SbF$_4$ [#14]; r2SCAN+rVV10; calculated minimum direct band gap: 4.14 eV; bandgap calculated with spin–orbit coupling (SOC): 4.05 eV
SnTiS$_4$ [#82]; LDA; electron effective mass m*: 0.60 m₀
YbRb$_4$I$_6$ [#167]; r2SCAN shifted to the HSE06 gap with spin–orbit coupling; calculated blueshift of the absorption onset from the bandgap: 0.45 eV; direct absorption onset at α = 10 μm⁻¹: 6.85 eV; coefficient of direct absorption for 589 nm light: 0.00 per μm; theoretical maximum power conversion efficiency of a 0.5 μm thick solar cell from direct absorption: 4.8 %
Cs2Ho2HfS6 [C2/m]; HSE06 (remark: 4f levels left out); calculated minimum direct band gap: 3.26 eV; bandgap calculated with spin–orbit coupling (SOC): 2.84 eV; calculated SOC-corrected minimum direct gap: 3.24 eV
Rb2Se2 [P-62m]; r2SCAN with spin–orbit coupling; spin-orbit-induced spin splitting in the valence band: 0.00 meV; magnitude of the conduction-band spin splitting: 0.00 meV
Ni$_2$La$_5$As [#33]; r²SCAN; D$_{calc}$: 6.75 g/cm^3; ΔE vs. competing phases: 43 meV/atom; E$_{coh}$: 4.55 eV atom⁻¹; N(E$_F$): 0.67 per eV per atom
Fe$_3$LaBa$_2$O$_8$ [#123]; r2SCAN+U; splitting between the top valence band and the next same-spin band: 0.98 eV
BaPd2Ag4 [I4/mmm]; SOGGA; bulk modulus: 100 GPa
SrCu6As4 [I4/mmm]; r²SCAN; mean Bader atomic volume of strontium: 17.6 Å³; mean Bader atomic volume of copper: 13.6 Å³; mean Bader atomic volume of arsenic: 21.1 Å³
MnP-type PdSi [Pnma]; TM; density of states N(E) averaged over approximately E$_F$ ± 0.2 eV: 0.293 states/eV per atom
FeB-type TiSi [Pnma]; r²SCAN; elastic shear modulus: 106 GPa; elastic modulus: 259 GPa [experimental value: Young's modulus 255 GPa (polycrystal, nanoindentation at 50 mN)]
In$_5$Ir$_6$B$_2$ [#189]; r²SCAN (remark: metallic, and in good metals electrons carry most of the heat); ratio of bulk to shear moduli (K/G): 2.41; longitudinal wave velocity: 4.52 km/s; speed of sound (transverse waves): 2.33 km/s; average speed of sound: 2.61 km/s; θ$_{Debye}$: 305 K; glass limit of κ$_{lat}$: 0.79 W/(m·K)
V$_5$K$_3$O$_{14}$ [#157]; r2SCAN+rVV10; elastic shear modulus: 24 GPa; elastic modulus: 63 GPa
GeSbS [#52]; r2SCAN with spin–orbit coupling; intrinsic electrical conductivity in the a direction divided by the relaxation time at 900 K: 0.00049 ×10¹⁸ per Ω m s; relaxation-time-normalized electrical conductivity of the undoped crystal parallel to the b axis at 900 K: 0.00065 ×10¹⁸ per Ω m s; conductivity-to-relaxation-time ratio (undoped, c direction, 900 K): 0.00067 ×10¹⁸ per Ω m s
half-Heusler NiTbSb [#216], T = 600 K; r²SCAN; median mean free path Λ of thermal energy carriers: 13 nm; κ-weighted median phonon speed: 2.4 km/s; median lifetime of heat-carrying phonons: 5.6 ps
chalcopyrite GaAgSe$_2$ [#122], +0.8% [110] uniaxial strain; PBEsol; calculated band-gap energy: 0.23 eV [experimental value: unstrained GaAgSe2 (I-42d): band gap 1.8 eV (powder, optical band gap)]